Computed values

crystal  space group  system  functional  remark  result  expt.
wurtzite ZnSe  P63mc  at 1 GPa  PBEsol  without LO-TO splitting  highest Γ-point phonon frequency 220 cm^-1  ZnSe (zinc blende, F-43m) at ambient pressure: highest zone-centre phonon = 205 cm⁻¹ (powder, 300 K, Raman scattering)
HgNa2O2  I4/mmm, tetragonal  -4.5% (001) biaxial strain  PET-OMat-S (machine-learned potential)  -  V/N 14.9 Å^3/atom  unstrained HgNa2O2 (I4/mmm): volume = 15.58 Å³/atom (diffraction)
PtCaP  I41md, tetragonal  -  linear response in PBEsol  -  λ 0.43  -
NaO  P-62m, hexagonal  -  PBE  -  density 2.52 g cm⁻³; decomposition energy (negative if stable) -57 meV atom⁻¹; cohesive energy Ec 3.16 eV/atom  density = 2.61 g/cm³
SnSi4GeC4  Cm, monoclinic  -  revPBE  -  calculated band gap Eg 0.00 eV  -
Ba2Cl3F  Pn-3m  -  PBE0@PBE  -  calculated band gap Eg 7.78 eV  -
NiNaH2  P4/mmm, tetragonal  -  r2SCAN  -  formation energy per atom -0.09 eV/atom  -
MgBaH2F2  Cmc21, orthorhombic  -  r2SCAN+rVV10  -  net magnetic moment μ 0.00 μB per atom  -
NbZr3C4  Pm-3m, cubic  -  PBEsol  -  formation energy per atom -0.86 eV/atom  -
Be4Cu3Ni  Im-3m, cubic  -  r2SCAN  -  density 6.34 g cm⁻³; decomposition energy (negative if stable) 16 meV atom⁻¹; cohesive energy Ec 4.13 eV/atom; density of states at the Fermi energy 0.32 per eV per atom  -
BaLiAs  P63/mmc, hexagonal  -  LDA  -  wavenumber of the lowest-lying optical phonon at the Brillouin zone centre (negative if imaginary) 64.05 cm^-1  -
Mg2AsN3  Cmc21, orthorhombic  -  HSE06  -  net magnetic moment μ 0.00 μB per atom  -
zinc-blende ZnS  F-43m  -  GW (G₀W₀@PBEsol)  -  calculated band gap Eg 3.36 eV  band gap = 3.6 eV (sphalerite)
MgTl3  Imm2  -  r2SCAN  -  density 9.67 g cm⁻³; decomposition energy (negative if stable) 49 meV atom⁻¹; cohesive energy Ec 1.96 eV/atom; density of states at the Fermi energy 0.44 per eV per atom  -
Zr4VSb3  Cmcm  -  PBE  -  net magnetic moment μ 0.00 μB per atom  -
V2AlCoO8  P2, monoclinic  -  r2SCAN  -  formation energy per atom -2.37 eV/atom  -
MoWS2Se2  Cm, monoclinic  -  SCAN  doubtful  conduction-band effective mass 0.64 m_e  -
Ca2P  R-3m, rhombohedral  -  r2SCAN+rVV10  -  V/N 34.6 Å^3/atom  -
Ba3B2N4  Pnna, orthorhombic  -  r2SCAN  -  net magnetic moment μ 0.00 μB per atom  -
Ag2Ca3Si2  Immm, orthorhombic  -  a learned potential, on a structure that the potential relaxed and DFT didn't  -  volume after relaxation with a machine-learning interatomic potential instead of DFT 23.28 Å^3/atom; formation energy from a machine-learning potential on its own relaxed structure without DFT relaxation -0.296 eV/atom; MLIP energy above competing phases (MLIP-relaxed structure, no DFT relaxation) 106 meV atom⁻¹  -
ZrCl  R-3m  -  LDA  doubtful  density of states N(E) averaged over approximately EF ± 0.2 eV 0.253 states/eV per atom  -
PaNiGa2  Cmcm  -  r2SCAN  -  net magnetic moment μ 0.20 μB per atom  -
YGdLa2O6  Pm, monoclinic  -  r2SCAN  -  formation energy per atom -3.71 eV/atom  -
Sn4S7Se  Cm  sheet, 1 layer  r2SCAN+rVV10  doubtful  conduction band minimum below the vacuum level 5.28 eV  -